formula  space group  system  functional  V/N [Å³ per atom]  experimental value
Ga3BAs4  P-43m, no. 215  -  PET-OMAD-S (machine-learned potential)  20.1  -
zinc-blende ZnSe  F-43m, no. 216  -2.4% biaxial strain in the (001) plane  rSCAN  22.1  unstrained ZnSe (F-43m): volume = 22.55 Å³/atom (diffraction)
B2 ScZn  Pm-3m, no. 221  -  r2SCAN  18.5  volume = 18.80 Å³/atom (diffraction)
Li6TeO6  R-3, no. 148  -  r2SCAN+rVV10  9.4  volume = 9.69 Å³/atom (diffraction)